DFT results

barium gold scandium selenide BaAuScSe₃ (P2₁/m), mobile electrons by HSE06 + SOC -> max. power factor/τ (T = 300 K) 6.2 ×10¹⁰ W/(m K² s), max. power factor/τ (T = 600 K) 12 ×10¹⁰ W/(m K² s), max. power factor/τ (T = 900 K) 18 ×10¹⁰ W/(m K² s)
Ta₃AlC₂ MAX phase by r2SCAN meta-GGA -> cell volume per atom 13 Å3/atom [measured: volume = 13.32 Å³/atom (293 K, diffraction)]
calcium nickel iridium germanide Ca₂NiIr₃Ge₄ (P4̄m2) by r2SCAN meta-GGA -> formation enthalpy -0.6 eV/atom
zinc lanthanum oxide ZnLa₃O (Pm3̄m) by r2SCAN meta-GGA -> cell volume per atom 25 Å3/atom
(H₃O)₂HfF₆ (P3̄m1) by HSE06 hybrid DFT -> calculated smallest direct band-gap energy E_g,dir 9.47 eV
Y4CoIn (F-43m) by r2SCAN meta-GGA -> net spin moment 0.0 μB per atom
K₄P₂S₆ (P2₁/c) by r2SCAN+rVV10 shifted to the HSE06 gap -> photon energy hν at the 1 per micron onset of direct absorption 4.27 eV, calculated E_onset − E_g 0.16 eV, photon energy hν at the 10 per micron onset of direct absorption 4.63 eV, coefficient of direct absorption for 589 nm light 0.00 per μm, ideal solar conversion efficiency of a 0.5 micron thick PV cell without phonon-assisted absorption 0.0 %
GaAl₂N₂As (Cm), at the lattice parameters of GaAl₂N₂P by r2SCAN meta-GGA -> average DOS within approximately ±0.2 eV of the Fermi level 0.036 states/eV per atom